In the gas phase, tantalum has an electron affinity of 32 kJ/mol as a free atom.

The electron affinity of tungsten is 79 kJ/mol.

Tables give the electron affinity of rhenium as 5.8 kJ/mol.

The electron affinity of osmium is 104 kJ/mol.

The electron affinity of the iridium atom is 151 kJ/mol.

For platinum, the electron affinity is 205 kJ/mol.